Calculated properties

TaPtSe4 (P-3m1) | r2SCAN+D3(BJ) | lattice parameter a 3.605 angstrom | unit cell dimension c 11.86 angstrom | D_calc 8.607 g cm⁻³ | mean nearest-neighbour distance 2.552 angstrom
La2PtAl3 (R-3m), In atom occupying an Al lattice site (InAl), 1 in 12 | r2SCAN | lattice parameter a 5.690 angstrom | unit cell dimension c 13.77 angstrom | average distance from the impurity site to the 6 nearest atoms 2.923 angstrom | relative variation of the volume per atom 1.511 %
HfZrO4 (P-4m2), +2.4% biaxial strain in the (001) plane | PBEsol | lattice parameter a 3.655 angstrom | unit cell dimension c 5.108 angstrom | D_calc 8.121 g cm⁻³ | mean nearest-neighbour distance 2.090 angstrom | shortest Zr nearest-neighbour distance 2.095 angstrom | longest Zr–X distance (X = first-shell neighbor) 2.095 angstrom
MgY2Al (Immm) | r2SCAN | lattice parameter a 5.208 angstrom | lattice parameter b 5.211 angstrom | unit cell dimension c 7.370 angstrom | D_calc 3.804 g cm⁻³ | mean nearest-neighbour distance 3.190 angstrom | mean interatomic distance between aluminum and its 8 nearest neighbouring atoms 3.191 angstrom
manganese (R-3m), +2% biaxial strain in the (0001) plane | r2SCAN | lattice parameter a 2.506 angstrom | unit cell dimension c 17.69 angstrom | D_calc 8.533 g cm⁻³ | mean nearest-neighbour distance 2.436 angstrom | shortest Mn nearest-neighbour distance 2.436 angstrom | longest Mn–X distance (X = first-shell neighbor) 2.506 angstrom; vs measured: unstrained Mn (bcc): density = 7.44 g/cm³ (293 K)
ferruccite (NaBF4) (Cmcm) | r2SCAN | lattice parameter a 6.772 angstrom | lattice parameter b 6.082 angstrom | unit cell dimension c 6.770 angstrom; vs measured: a = 6.842, b = 6.272, c = 6.795 Å (293 K, synchrotron powder XRD, on the paper's own axes)
NiSn (P6_3/mmc) | r2SCAN | lattice parameter a 3.947 angstrom | unit cell dimension c 5.041 angstrom | D_calc 8.664 g cm⁻³ | mean nearest-neighbour distance 2.562 angstrom | mean interatomic distance between tin and its 6 nearest neighbouring atoms 2.604 angstrom; vs measured: a = 4.08, c = 5.17 Å (NiAs type)
C15 HfCo2 | r2SCANh | lattice parameter a 6.924 angstrom; vs measured: a = 6.898 Å (diffraction)
BiVO2(SeO3)2 (P2_1/c) | AM05 | lattice parameter a 6.903 angstrom | lattice parameter b 7.147 angstrom | unit cell dimension c 27.514 angstrom | angle between the a and c axes 90.13 °
AgCu15Al4 (P4/mmm), Cd substituting for Al (site 1 of 2), 12.5% Cd | r2SCAN | lattice parameter a 3.698 angstrom | unit cell dimension c 18.14 angstrom | average distance from the impurity site to the 12 nearest atoms 2.641 angstrom | relative variation of the volume per atom 1.193 %
Ta2Ti2GeSi (P4mm) | r2SCAN | lattice parameter a 3.613 angstrom | unit cell dimension c 7.269 angstrom | D_calc 9.770 g cm⁻³ | mean nearest-neighbour distance 2.610 angstrom | shortest Si nearest-neighbour distance 2.608 angstrom | longest Si–X distance (X = first-shell neighbor) 2.659 angstrom
Zn2Ga (P-3m1) | r2SCAN | lattice parameter a 2.908 angstrom | unit cell dimension c 6.313 angstrom | D_calc 7.202 g cm⁻³ | mean nearest-neighbour distance 2.665 angstrom
MgCd5S6 (C222) | PBEsol | lattice parameter a 5.804 angstrom | lattice parameter b 17.40 angstrom | unit cell dimension c 5.800 angstrom | D_calc 4.417 g cm⁻³ | mean nearest-neighbour distance 2.492 angstrom
HfZr2O6 (Cm) | r2SCAN | lattice parameter a 15.12 angstrom | lattice parameter b 3.254 angstrom | unit cell dimension c 4.985 angstrom | D_calc 6.186 g cm⁻³ | mean nearest-neighbour distance 2.091 angstrom | β angle of the conventional unit cell 90.07 °
cubic TiS2 (Fd-3m) | PBEsol | lattice parameter a 9.619 angstrom | D_calc 3.343 g cm⁻³ | mean nearest-neighbour distance 2.405 angstrom | shortest Ti nearest-neighbour distance 2.405 angstrom | longest Ti–X distance (X = first-shell neighbor) 2.405 angstrom; vs measured: TiS2 (P-3m1): density = 3.22 g/cm³ (approximate)
L10 ZnPt (P4/mmm) | r2SCAN | lattice parameter a 2.858 angstrom | unit cell dimension c 3.463 angstrom | mean nearest-neighbour distance 2.661 angstrom | mean interatomic distance between zinc and its 12 nearest neighbouring atoms 2.727 angstrom; vs measured: a = 2.864, c = 3.51 Å (diffraction)
Ti2CrMoC4 (P-1) | r2SCAN | lattice parameter a 3.034 angstrom | lattice parameter b 5.232 angstrom | unit cell dimension c 5.269 angstrom
HfZr6In (Amm2), +0.8% uniaxial strain along [001] | r2SCAN | lattice parameter a 8.857 angstrom | lattice parameter b 6.424 angstrom | unit cell dimension c 19.35 angstrom | D_calc 7.608 g cm⁻³ | mean nearest-neighbour distance 3.144 angstrom | shortest Zr nearest-neighbour distance 3.131 angstrom
V (Im-3m) | PBE0 | lattice parameter a 2.981 angstrom; vs measured: a = 3.024 Å (298 K, X-ray diffraction)
strontium scandate (Cmcm), K atom occupying a Sr lattice site (KSr), 1 in 6 | r2SCAN | lattice parameter a 3.163 angstrom | lattice parameter b 10.46 angstrom | unit cell dimension c 10.70 angstrom | average distance from the impurity site to the 6 nearest atoms 2.613 angstrom | relative variation of the volume per atom 0.554 %
Ta3Pd (Cmmm), at 12 GPa | r2SCAN | lattice parameter a 3.399 angstrom | lattice parameter b 4.362 angstrom | unit cell dimension c 8.750 angstrom | D_calc 16.62 g cm⁻³ | mean nearest-neighbour distance 2.719 angstrom | shortest Ta nearest-neighbour distance 2.703 angstrom
β′-molybdenum trioxide, +1% biaxial strain in the (001) plane | PBEsol | lattice parameter a 7.330 angstrom | lattice parameter b 7.724 angstrom | unit cell dimension c 10.74 angstrom | D_calc 4.300 g cm⁻³ | mean nearest-neighbour distance 1.769 angstrom | shortest Mo nearest-neighbour distance 1.733 angstrom; vs measured: MoO3 (P21/c): a = 7.425 Å (neutron powder diffraction, on the paper's own axes); unstrained MoO3 (Pnma): density = 4.696 g/cm³ (299 K)
InGeCrF6 (P3), -0.75% uniaxial strain along [11-20] | rVV10 | lattice parameter a 5.704 angstrom | D_calc 3.985 g cm⁻³ | mean nearest-neighbour distance 2.011 angstrom | strain averaged over the two transverse directions 0.376 %
TiMn4Al (F-43m), -4.5% biaxial strain in the (111) plane | r2SCAN | lattice parameter a 6.530 angstrom | D_calc 7.070 g cm⁻³ | mean nearest-neighbour distance 2.386 angstrom | shortest Mn nearest-neighbour distance 2.230 angstrom | longest Mn–X distance (X = first-shell neighbor) 2.395 angstrom | εzz (z normal to the (111) plane) 4.781 %
BaAs2P (C2/m), Si atom occupying a P lattice site (SiP), 1 in 8 | r2SCAN | lattice parameter a 11.91 angstrom | lattice parameter b 8.018 angstrom | unit cell dimension c 4.958 angstrom | average distance from the impurity site to the 3 nearest atoms 2.345 angstrom | relative variation of the volume per atom 0.325 %
K4HgP2 (R-3m) | r2SCAN | lattice parameter a 5.654 angstrom | unit cell dimension c 27.13 angstrom | D_calc 2.778 g cm⁻³ | mean nearest-neighbour distance 2.913 angstrom; vs measured: a = 5.671, c = 26.977 Å (diffraction)
Pb5S2SeTe2 (C2/m) | r2SCAN | lattice parameter a 14.63 angstrom | lattice parameter b 4.409 angstrom | unit cell dimension c 10.80 angstrom | D_calc 7.858 g cm⁻³ | mean nearest-neighbour distance 3.056 angstrom | β angle of the conventional unit cell 119.5 °
Mg2SiAl2 (P2/m) | PBEsol (remark: doubtful: the k-mesh, or the interpolation on it, may be too coarse) | lattice parameter a 4.298 angstrom | lattice parameter b 2.964 angstrom | unit cell dimension c 7.310 angstrom | β angle of the conventional unit cell 106.9 °
HfSn2Se6 (R-3), +2% biaxial strain in the (0001) plane | HSE06+D3 | lattice parameter a 6.717 angstrom | unit cell dimension c 18.96 angstrom | D_calc 5.981 g cm⁻³ | mean nearest-neighbour distance 2.709 angstrom | shortest Sn nearest-neighbour distance 2.713 angstrom | longest Sn–X distance (X = first-shell neighbor) 2.715 angstrom
InGa3PSb3 (P3m1), -2% uniaxial strain along [1-100] | r2SCAN | lattice parameter a 4.226 angstrom | unit cell dimension c 14.23 angstrom | D_calc 5.362 g cm⁻³ | mean nearest-neighbour distance 2.585 angstrom | shortest Sb nearest-neighbour distance 2.614 angstrom | longest Sb–X distance (X = first-shell neighbor) 2.739 angstrom
molybdenum diphosphide (C2/m), +2.4% uniaxial strain along [001] | r2SCAN | lattice parameter a 8.477 angstrom | lattice parameter b 3.153 angstrom | unit cell dimension c 7.671 angstrom | D_calc 5.900 g cm⁻³ | mean nearest-neighbour distance 2.392 angstrom | shortest Mo nearest-neighbour distance 2.481 angstrom; vs measured: MoP2 (C2/m): c = 7.472 Å (X-ray diffraction, on the paper's own axes)
antiperovskite Co3InN | r2SCAN | lattice parameter a 3.821 angstrom | D_calc 9.095 g cm⁻³ | mean nearest-neighbour distance 2.069 angstrom | mean interatomic distance between nitrogen and its 6 nearest neighbouring atoms 1.911 angstrom; vs measured: a = 3.854 Å (powder diffraction)